formula, symmetry, functional, remark, formation energy from the elements [eV/atom], experimental value
CuPdCo4, #174, PET-OMat-S (machine-learned potential), -, 0.09, -
YCm4N5, #87, r²SCAN, -, -1.64, -
Nb3Rh7, C2/m, r²SCAN, -, -0.54, -
SrLaAu2Ge2, Imm2, r²SCAN, -, -0.85, -
MgCdGeCl6, P42nm, r2SCAN+rVV10, -, -1.49, -
Bi6In12Ag, #148, r²SCAN, doubtful: it includes the strain energy of another functional's geometry, 0.09, -
Ca3Rh4Ga4, I-43m, r²SCAN, -, -0.74, -
CsB3O5, P212121, SCAN, -, -2.62, -
Os2LuGe2, #139, MACE-MPA-0 (machine-learned potential), -, -0.35, -
In10PtSe10, #55, r2SCAN+rVV10, -, -0.62, -
rhombohedral Al4C3, -, r²SCAN, -, -0.22, "formation enthalpy = -207 kJ/mol (at 298 K, by solution calorimetry)"
Y8O3N, #21, LDA, doubtful: it includes the strain energy of another functional's geometry, -2.04, -
Ga3MgBa2, #8, r²SCAN, -, -0.42, -
SiO2, #2, r²SCAN, -, -3.01, "SiO2 (alpha quartz, P3121): formation enthalpy = -910.94 kJ/mol"
La2AsH3, #12, r²SCAN, -, -1.03, -
Al3Ti6CN2, #12, r2SCAN+D3(BJ), -, -1.11, -